Calculated properties

HSE06 predicts that substitutional antimony on the mercury site in AgHg₂TlS₄ [No. 121] (1 in 8) has a calculated maximum gap around the Fermi energy of 0.420 eV and a calculated energy gap between occupied and unoccupied states of 0.000 eV.
HSE12 predicts that InAl₂As₂Sb [No. 6] has a calculated maximum gap around the Fermi energy of 1.076 eV and a calculated energy gap between occupied and unoccupied states of 1.076 eV.
TM gives alpha-PbO2-type germanium dioxide [No. 60] a calculated maximum gap around the Fermi energy of 2.414 eV and a calculated energy gap between occupied and unoccupied states of 2.414 eV. As measured, GeO2 (amorphous) has an optical gap of 5.63 eV.
r2SCAN+D3(BJ) predicts that substitutional indium on the tin site in SnSSe [No. 186] (1 in 8) (remark: doubtful: the cells may be in different spin or electronic states, so their differences needn't come from the stated change) has a calculated maximum gap around the Fermi energy of 0.915 eV. In the lab, SnSSe (alloy, P-3m1) shows a band gap of 1.59 eV (nanostructure, diffuse reflectance).